TlScK₂I₆ (space group R3, No. 146) was studied in TASK, where its computed band gap Eg equals 3.2 eV.

Within HSE, a random substitutional alloy of VₓGe₁₋ₓO₂ (x = 0.375) (space group P4₂/mnm, No. 136) is found to have a computed band gap Eg of 2.8 eV.

Hg₂MgTe₃ (space group Cc, No. 9) was studied in G0W0 with spin-orbit coupling, where its computed band gap Eg equals 1.0 eV.

Within HSE, LiIn2GaF6 (space group Fm-3m) is found to have a computed band gap Eg of 3.8 eV.

X2-lutetium oxyorthosilicate was studied in HSE, where its computed band gap Eg equals 6.2 eV. Experiment gives Lu2SiO5 (C2/c) an optical gap of 6.6 eV (8 K).

Within HSE, hexagonal Rb3Sb (space group P63/mmc) is found to have a computed band gap Eg of 0.7 eV. Measurements on Rb3Sb (β, cubic) find a band gap of 1.0 eV.

Ta3WS6 (space group R3) (+2.4% uniaxial strain along [11-20]) was studied in HSE, where its computed band gap Eg equals 0.0 eV.

Sn₄Fe₂RuIrSr₂ (space group C222, No. 21) was studied in DFT-LDA, where its computed band gap Eg equals 0.0 eV.

Within r²SCAN+rVV10, TaNbPdSe6 (space group Cm) (on the lattice of TaNbPdS6) is found to have a computed band gap Eg of 0.0 eV.

Cd₃SnSeTe₃ (space group R3m, No. 160) was studied in HSE, where its computed band gap Eg equals 1.0 eV.

ZrS₂Br₂ (space group P-1, No. 2) was studied in HSE, where its computed band gap Eg equals 2.3 eV.

TlCaO₆I (space group P312, No. 149) was studied in r²SCAN-L, where its computed band gap Eg equals 1.8 eV.

Within DD-r²SCANH, Ba2HFI2 (space group P-4m2) (+1.6% uniaxial strain along [110], other dimensions held) is found to have a computed band gap Eg of 5.7 eV.

NiFe₂ (space group Cmmm, No. 65) was studied in PBEsol+DMFT, where its computed band gap Eg equals 0.0 eV.

Zr₂PaLi₃Se₆ (space group C2/m, No. 12) was studied in HSE, where its computed band gap Eg equals 0.0 eV.

Zn₂TlRbAs₂ (space group P-3m1, No. 164) was studied in HSE, where its computed band gap Eg equals 1.0 eV.

Within HSE, Pd₃Na₂O₄ (space group Immm, No. 71) is found to have a computed band gap Eg of 2.0 eV.

Within HSE, ZnIn3AsSe4 (space group P1) (P1 order with 39% unlike pairs) is found to have a computed band gap Eg of 1.6 eV.

Within r²SCAN, MgGd₂GeO₆ (space group P2₁/c, No. 14) is found to have a computed band gap Eg of 5.0 eV.

RuNaO₃ (space group R-3m, No. 166) was studied in PBEsol+DMFT, where its computed band gap Eg equals 0.0 eV.

Within HSE, Pt₂AsO₆ (space group P4₂/mnm, No. 136) is found to have a computed band gap Eg of 0.0 eV.

Within HSE, C4H2CoN2O5S (space group P21) is found to have a computed band gap Eg of 3.3 eV.

Within HSE, PdBF₅ (space group P4/n, No. 85) is found to have a computed band gap Eg of 3.4 eV.

WMoO₆ (space group P4mm, No. 99) (-2.4% uniaxial strain along [110]) was studied in GW (G₀W₀@PBE), where its computed band gap Eg equals 0.9 eV.

Zn₂ZrHf (space group Fm-3m, No. 225) was studied in HSE, where its computed band gap Eg equals 0.0 eV.

SnVS₃Se (space group Ima2, No. 46) (-2% biaxial strain in the (001) plane) was studied in HSE03, where its computed band gap Eg equals 0.0 eV.

Within HSE, LaBa₂F₈ (space group Immm, No. 71) is found to have a computed band gap Eg of 0.3 eV.

Al₂BiLaO₆ (space group R3, No. 146) (+2% biaxial strain in the (0001) plane) was studied in HSE, where its computed band gap Eg equals 4.5 eV.

Within optB88-vdW, CsLiTeBr4Cl2 (space group C2) (at 2 GPa) is found to have a computed band gap Eg of 2.6 eV.

UIn₂HgI₆ (space group P1, No. 1) was studied in r²SCAN+U, where its computed band gap Eg equals 0.8 eV.

Within HSE, Am₂Gd₃O₁₀ (space group C2/m, No. 12) is found to have a computed band gap Eg of 0.0 eV.

U2O3Br4 (space group C2/m) was studied in HSE, where its computed band gap Eg equals 2.8 eV.